Simulation summary

1. AlAsO4 (space group Cmmm, orthorhombic): r2SCAN meta-GGA lowest optical phonon at the zone centre (negative if imaginary) 182.7 cm⁻¹, mean linear thermal expansion coefficient at 300 K 5.288 10⁻⁶/K, mean Grüneisen parameter at 300 K 1.244, heat capacity at constant pressure at 300 K 95.94 J/(mol K), entropy at 298.15 K 68.22 J/(mol K)
2. Ta4Zn5 (space group I4/mmm, tetragonal): r2SCAN meta-GGA energy above hull 91 meV/atom, cohesive energy 4.42 eV/atom, states at Fermi level 0.43 per eV per atom, unenhanced Sommerfeld coefficient 9.09 mJ/(mol K²), density 12.16 g/cm³, formation energy with spin-orbit coupling -0.063 eV/atom
3. LaRuIrAs2 (space group I-4m2): PBEsol+DMFT electronic heat capacity coefficient γ 5.655 mJ/(mol K²)
4. Ca2LaZn2In2 (space group R-3m, rhombohedral): r2SCAN meta-GGA energy above hull 63 meV/atom, cohesive energy 2.71 eV/atom, states at Fermi level 0.37 per eV per atom, unenhanced Sommerfeld coefficient 6.09 mJ/(mol K²), density 5.00 g/cm³
5. low cristobalite (SiO2): r2SCAN, harmonic, at constant volume harmonic heat capacity at 298 K by r2SCAN 44.1 J/(mol K) [lab value: heat capacity 45 J/(mol K) (low cristobalite, 298 K)]
6. Nb2IrS6 (space group C2/m, monoclinic): r2SCAN+rVV10 energy above hull 71 meV/atom, cohesive energy 5.34 eV/atom, states at Fermi level 0.16 per eV per atom, unenhanced Sommerfeld coefficient 3.33 mJ/(mol K²), density 5.38 g/cm³, formation energy with spin-orbit coupling -0.941 eV/atom
7. W2Co21B6 (space group Fm-3m, cubic): r2SCAN meta-GGA energy above hull 23 meV/atom, cohesive energy 5.39 eV/atom, states at Fermi level 0.76 per eV per atom, unenhanced Sommerfeld coefficient 52.2 mJ/(mol K²), density 9.85 g/cm³, formation energy with spin-orbit coupling -0.131 eV/atom
8. ZrN (space group P63/mmc): r2SCAN meta-GGA energy above hull 59 meV/atom, cohesive energy 7.13 eV/atom, states at Fermi level 0.25 per eV per atom, unenhanced Sommerfeld coefficient 1.18 mJ/(mol K²), density 7.25 g/cm³ [lab value: ZrN (Fm-3m): cohesive energy 335 kcal/mol, Sommerfeld coefficient 2.66 mJ/(mol K²) (nearly stoichiometric composition); ZrN (phase not stated): density 7.09 g/cm³ (cubic)]
9. Fe14NiRh (space group Cmmm, orthorhombic): r2SCAN meta-GGA energy above hull 10 meV/atom, cohesive energy 4.77 eV/atom, states at Fermi level 0.50 per eV per atom, unenhanced Sommerfeld coefficient 18.7 mJ/(mol K²), density 8.22 g/cm³
10. non-crystalline Si0.66Al0.34O1.012N0.545: r2SCAN+rVV10 (remark: a learned potential made the glass) vibrational entropy at 300 K 1.48 k_B per atom, zero-point energy 103 meV/atom
11. Sc4RuAg (space group P4/mmm, tetragonal): r2SCAN meta-GGA energy above hull 79 meV/atom, cohesive energy 4.51 eV/atom, states at Fermi level 0.72 per eV per atom, unenhanced Sommerfeld coefficient 10.26 mJ/(mol K²), density 5.24 g/cm³
12. defect chalcopyrite HgIn2Te4 (space group I-4, tetragonal): r2SCAN+rVV10 isochoric heat capacity (50 K) 95.9 J/(mol K), isochoric heat capacity (100 K) 143.5 J/(mol K), isochoric heat capacity (200 K) 165.2 J/(mol K), isochoric heat capacity (298 K) 170.1 J/(mol K), isochoric heat capacity (600 K) 173.6 J/(mol K), isochoric heat capacity (1000 K) 174.3 J/(mol K)
13. VWMnCo9 (space group R3m, rhombohedral): r2SCAN meta-GGA energy above hull 152 meV/atom, cohesive energy 4.79 eV/atom, states at Fermi level 0.75 per eV per atom, unenhanced Sommerfeld coefficient 21.2 mJ/(mol K²), density 9.97 g/cm³, formation energy with spin-orbit coupling 0.082 eV/atom
14. Sc8Ni2Rh (space group C2/m, monoclinic): r2SCAN meta-GGA energy above hull 0.0 meV/atom, cohesive energy 4.66 eV/atom, states at Fermi level 0.82 per eV per atom, unenhanced Sommerfeld coefficient 21.3 mJ/(mol K²), density 4.44 g/cm³
15. CsLuCdTe3 (space group Cmcm): r2SCAN+rVV10 vibrational entropy (50 K) 64.8 J/(mol K), vibrational entropy (100 K) 142.2 J/(mol K), vibrational entropy (200 K) 237.6 J/(mol K), vibrational entropy (298 K) 295.8 J/(mol K), vibrational entropy (600 K) 399.0 J/(mol K), vibrational entropy (1000 K) 475.2 J/(mol K)
16. ZrNb (space group Pm-3m, cubic): PBEsol+DMFT electronic heat capacity coefficient γ 11.930 mJ/(mol K²) [lab value: Nb0.5Zr0.5 (alloy, bcc, Im-3m): Sommerfeld coefficient 8.3 mJ/(mol K²)]
17. rhombohedral LaNiO3, -1.5% (0001) biaxial strain: PBEsol+DMFT electronic heat capacity coefficient γ 8.775 mJ/(mol K²) [lab value: LaNiO3 (R-3c): Sommerfeld coefficient 11.7 mJ/(mol K²) (on a single crystal)]
18. Ca2Ni2Cu (space group Immm, orthorhombic): PBEsol+DMFT electronic heat capacity coefficient γ 6.250 mJ/(mol K²)
19. GdCuIn (space group P-62m): r2SCAN meta-GGA energy above hull 0.0 meV/atom, cohesive energy 3.89 eV/atom, states at Fermi level 0.45 per eV per atom, unenhanced Sommerfeld coefficient 3.15 mJ/(mol K²), density 8.71 g/cm³
20. non-crystalline 53.2ZnO·40.4SnO2·6.4Ga2O3: r2SCAN+rVV10 (remark: a learned potential made the glass) vibrational entropy at 300 K 2.56 k_B per atom, zero-point energy 64.1 meV/atom
21. 1T-ZrTe2 (space group P-3m1, trigonal): r2SCAN+rVV10 isochoric heat capacity (50 K) 35.4 J/(mol K), isochoric heat capacity (100 K) 59.4 J/(mol K), isochoric heat capacity (200 K) 70.2 J/(mol K), isochoric heat capacity (298 K) 72.6 J/(mol K), isochoric heat capacity (600 K) 74.4 J/(mol K), isochoric heat capacity (1000 K) 74.7 J/(mol K) [lab value: heat capacity 74.1 J/(mol K) (298.15 K, low-temperature calorimetry)]
22. LiB6C (space group Amm2): r2SCAN meta-GGA isochoric heat capacity (50 K) 0.8 J/(mol K), isochoric heat capacity (100 K) 10.4 J/(mol K), isochoric heat capacity (200 K) 49.6 J/(mol K), isochoric heat capacity (298 K) 89.6 J/(mol K), isochoric heat capacity (600 K) 156.0 J/(mol K), isochoric heat capacity (1000 K) 181.6 J/(mol K)
23. Sr3Pt7Al2 (space group R-3m): r2SCAN meta-GGA energy above hull 0.0 meV/atom, cohesive energy 5.40 eV/atom, states at Fermi level 0.39 per eV per atom, unenhanced Sommerfeld coefficient 11.2 mJ/(mol K²), density 12.11 g/cm³, formation energy with spin-orbit coupling -1.001 eV/atom
24. Ag2GeS3 (space group Cmc2_1, orthorhombic): r2SCAN meta-GGA vibrational entropy (50 K) 48.6 J/(mol K), vibrational entropy (100 K) 99.0 J/(mol K), vibrational entropy (200 K) 175.2 J/(mol K), vibrational entropy (298 K) 228.0 J/(mol K), vibrational entropy (600 K) 328.2 J/(mol K), vibrational entropy (1000 K) 403.8 J/(mol K) [lab value: standard entropy 239.1 J/(mol K) (298 K, EMF)]
25. Y3Fe6Al2 (space group Im-3m, cubic): r2SCAN meta-GGA energy above hull 78 meV/atom, cohesive energy 4.43 eV/atom, states at Fermi level 0.64 per eV per atom, unenhanced Sommerfeld coefficient 16.5 mJ/(mol K²), density 5.83 g/cm³
26. CuPSe3 (space group R-3, rhombohedral): r2SCAN+rVV10 energy above hull 5 meV/atom, cohesive energy 3.28 eV/atom, states at Fermi level 0.53 per eV per atom, unenhanced Sommerfeld coefficient 6.25 mJ/(mol K²), density 5.07 g/cm³
27. CuNi(CN)4 (space group Cmcm): r2SCAN+rVV10 vibrational entropy (50 K) 23 J/(mol K), vibrational entropy (100 K) 64 J/(mol K), vibrational entropy (200 K) 141 J/(mol K), vibrational entropy (298 K) 205 J/(mol K), vibrational entropy (600 K) 340 J/(mol K), vibrational entropy (1000 K) 452 J/(mol K)
28. non-crystalline Hf0.59Al0.41O0.788N0.671: r2SCAN+rVV10 (remark: a learned potential made the glass) vibrational entropy at 300 K 2.13 k_B per atom, zero-point energy 77.0 meV/atom
29. Ti4Ni2O (space group Fd-3m, cubic): r2SCAN meta-GGA vibrational entropy (50 K) 7.0 J/(mol K), vibrational entropy (100 K) 39.2 J/(mol K), vibrational entropy (200 K) 112.7 J/(mol K), vibrational entropy (298 K) 170.8 J/(mol K), vibrational entropy (600 K) 284.2 J/(mol K), vibrational entropy (1000 K) 371.7 J/(mol K)
30. ScNi3Si2 (space group P6/mmm, hexagonal): r2SCAN, harmonic ratio of the lowest phonon gap's upper edge to its lower (1 if there is no gap) by r2SCAN 1.18, zero-point energy by r2SCAN 44.7 meV per atom, vibrational entropy at 298 K by r2SCAN 153.6 J/(mol K)
31. Ta2GeC (space group P6_3/mmc, hexagonal): r2SCAN meta-GGA energy above hull 1 meV/atom, cohesive energy 7.39 eV/atom, states at Fermi level 0.29 per eV per atom, unenhanced Sommerfeld coefficient 2.68 mJ/(mol K²), density 13.11 g/cm³, formation energy with spin-orbit coupling -0.535 eV/atom
32. Ru2Co2PtNi (space group P4/mmm): PBEsol+DMFT electronic heat capacity coefficient γ 125.04 mJ/(mol K²)